Simulation summary

At the r2SCAN meta-GGA level, Bi1 In1 Pd1 (No. 216) shows a plasma frequency of 6.07 eV, a rms Fermi velocity of 9.84 ×10⁵ m/s and a resistivity times mean free path of 13.4 ×10⁻¹⁶ Ω m².
According to r2SCAN meta-GGA, Au6 Cu1 Pd5 (No. 65) has a plasma frequency of 5.56 eV, a rms Fermi velocity of 8.13 ×10⁵ m/s, a resistivity times mean free path of 14.3 ×10⁻¹⁶ Ω m², a lowest plasma frequency of 5.49 eV, a highest plasma frequency of 5.64 eV and a resistivity times mean free path along best axis of 13.6 ×10⁻¹⁶ Ω m².
According to r2SCAN meta-GGA, Al4 Cr1 Rh5 (No. 123) has a plasma frequency of 2.88 eV, a rms Fermi velocity of 2.90 ×10⁵ m/s, a resistivity times mean free path of 22.2 ×10⁻¹⁶ Ω m², a lowest plasma frequency of 2.26 eV, a highest plasma frequency of 3.15 eV and a resistivity times mean free path along best axis of 17.9 ×10⁻¹⁶ Ω m².
At the r2SCAN meta-GGA level, Ca2Ni3CuSi4 (P-4m2) shows a plasma frequency of 5.07 eV, a rms Fermi velocity of 5.65 ×10⁵ m/s, a resistivity times mean free path of 11.2 ×10⁻¹⁶ Ω m², a lowest plasma frequency of 3.65 eV, a highest plasma frequency of 5.65 eV and a resistivity times mean free path along best axis of 9.06 ×10⁻¹⁶ Ω m².
According to r2SCAN meta-GGA, Ni2 Pd2 Pt5 (No. 12) has a plasma frequency of 5.05 eV, a rms Fermi velocity of 3.99 ×10⁵ m/s, a resistivity times mean free path of 8.93 ×10⁻¹⁶ Ω m², a lowest plasma frequency of 4.01 eV, a highest plasma frequency of 5.57 eV and a resistivity times mean free path along best axis of 7.38 ×10⁻¹⁶ Ω m².
According to r²SCAN+U, Ba2 Fe1 O6 Zn1 (No. 225) has a plasma frequency of 1.80 eV, a rms Fermi velocity of 1.60 ×10⁵ m/s, a resistivity times mean free path of 26.2 ×10⁻¹⁶ Ω m² and a spin polarisation of current of -94 %.
According to r2SCAN meta-GGA, As2 Mn1 (No. 58) has a plasma frequency of 3.46 eV, a rms Fermi velocity of 5.18 ×10⁵ m/s, a resistivity times mean free path of 22.4 ×10⁻¹⁶ Ω m², a lowest plasma frequency of 2.62 eV, a highest plasma frequency of 4.45 eV and a resistivity times mean free path along best axis of 15.1 ×10⁻¹⁶ Ω m².
At the r2SCAN meta-GGA level, Gd3Pt5 (P-62m) shows a plasma frequency of 2.89 eV, a rms Fermi velocity of 4.40 ×10⁵ m/s, a resistivity times mean free path of 28.0 ×10⁻¹⁶ Ω m², a lowest plasma frequency of 2.53 eV, a highest plasma frequency of 3.50 eV and a resistivity times mean free path along best axis of 21.2 ×10⁻¹⁶ Ω m².
According to r2SCAN meta-GGA, Au9 In2 Zn1 (No. 2) has a plasma frequency of 6.06 eV, a rms Fermi velocity of 10.1 ×10⁵ m/s, a resistivity times mean free path of 14.3 ×10⁻¹⁶ Ω m², a lowest plasma frequency of 5.75 eV, a highest plasma frequency of 6.32 eV and a resistivity times mean free path along best axis of 13.6 ×10⁻¹⁶ Ω m².
At the r2SCAN meta-GGA level, Au6 In1 Sc1 (No. 12) shows a plasma frequency of 4.80 eV, a rms Fermi velocity of 7.08 ×10⁵ m/s, a resistivity times mean free path of 16.1 ×10⁻¹⁶ Ω m², a lowest plasma frequency of 4.14 eV, a highest plasma frequency of 5.13 eV and a resistivity times mean free path along best axis of 14.2 ×10⁻¹⁶ Ω m².
At the r2SCAN meta-GGA level, C40 VSi2 (P6222) shows a plasma frequency of 2.79 eV, a rms Fermi velocity of 2.63 ×10⁵ m/s, a resistivity times mean free path of 20.1 ×10⁻¹⁶ Ω m², a lowest plasma frequency of 2.32 eV, a highest plasma frequency of 3.54 eV and a resistivity times mean free path along best axis of 17.0 ×10⁻¹⁶ Ω m². As measured, it has a plasma energy of 2.75 eV (Drude fit to optical constants).
According to r2SCAN meta-GGA, Hf1 Ni1 Pd1 (No. 38) has a plasma frequency of 3.59 eV, a rms Fermi velocity of 4.10 ×10⁵ m/s, a resistivity times mean free path of 18.9 ×10⁻¹⁶ Ω m², a lowest plasma frequency of 1.99 eV, a highest plasma frequency of 4.34 eV and a resistivity times mean free path along best axis of 12.9 ×10⁻¹⁶ Ω m².
According to r2SCAN meta-GGA, Mn1 Zn5 (No. 8) has a plasma frequency of 4.13 eV, a rms Fermi velocity of 5.11 ×10⁵ m/s, a resistivity times mean free path of 16.1 ×10⁻¹⁶ Ω m², a lowest plasma frequency of 3.67 eV, a highest plasma frequency of 4.59 eV and a resistivity times mean free path along best axis of 13.1 ×10⁻¹⁶ Ω m².
At the r2SCAN meta-GGA level, Al3 Nb2 Zn3 (No. 47) shows a plasma frequency of 4.84 eV, a rms Fermi velocity of 7.27 ×10⁵ m/s, a resistivity times mean free path of 16.9 ×10⁻¹⁶ Ω m², a lowest plasma frequency of 4.78 eV, a highest plasma frequency of 4.96 eV and a resistivity times mean free path along best axis of 16.2 ×10⁻¹⁶ Ω m².
According to r2SCAN meta-GGA, Al5 Ba1 Cu2 (No. 71) has a plasma frequency of 4.66 eV, a rms Fermi velocity of 8.00 ×10⁵ m/s, a resistivity times mean free path of 19.0 ×10⁻¹⁶ Ω m², a lowest plasma frequency of 4.00 eV, a highest plasma frequency of 5.60 eV and a resistivity times mean free path along best axis of 14.0 ×10⁻¹⁶ Ω m².
At the r2SCAN meta-GGA level, Cu1 Ga1 O1 Sc4 (No. 63) shows a plasma frequency of 0.67 eV, a rms Fermi velocity of 2.04 ×10⁵ m/s, a resistivity times mean free path of 267 ×10⁻¹⁶ Ω m², a lowest plasma frequency of 0.46 eV, a highest plasma frequency of 0.93 eV and a resistivity times mean free path along best axis of 139 ×10⁻¹⁶ Ω m².